| Crystal | Space group | Case | lab value | Method | Calculated smallest direct gap [eV] |
|---|---|---|---|---|---|
| V2O5 | P-1 | - | V2O5 (Pmmn): smallest direct gap 2.3 eV (powder, diffuse reflectance) | optB88-vdW | 1.829 |
| C11H7AuIN | P-1 | at 8 GPa | - | HSE06+D3(BJ) | 2.775 |
| (11-20) rhombohedral CsICl6 surface | R-3m, #166 | d_slab = 20.0 Å | - | WC | 2.458 |
| rhombohedral Mg4HgS5 | R-3m, #166 | - | - | MS-PBEl | 1.551 |
| YSc2N3 | Pmmn | (100) surface, 4.9 Å film | - | HISS | 0.660 |
| HfSn3S6Se2 | P3m1 | - | - | r2SCAN+rVV10 | 1.238 |
| BaPb2F6 | Immm | at 7.5 GPa | - | MGGAC | 5.142 |
| KCuCl2 | R-3m | +2% biaxial strain in the (0001) plane, other dimensions held | - | B1WC | 4.920 |
| rhombohedral CdZn3Se4 | R3m, #160 | (11-20)-plane biaxial strain: +1.2% | CdZn3Se4 (alloy, F-43m): band gap 2.46 eV (film, 15 K, photoluminescence) | GW (G₀W₀@r2SCAN) | 1.865 |
| defect chalcopyrite HgGa2Se4 | I-4 | - | smallest direct gap 1.95 eV (thiogallate, 300 K, optical) | AM05 | 0.980 |
| Ga3AlP3As | R3m | - | - | HSE06 | 2.353 |
| cubic C | Fd-3m, #227 | uniaxial strain ∥ [111]: +2.4% | unstrained C (diamond, Fd-3m): smallest direct gap 7.12 eV (natural diamond, onset of direct absorption, optical absorption) | LDA | 5.013 |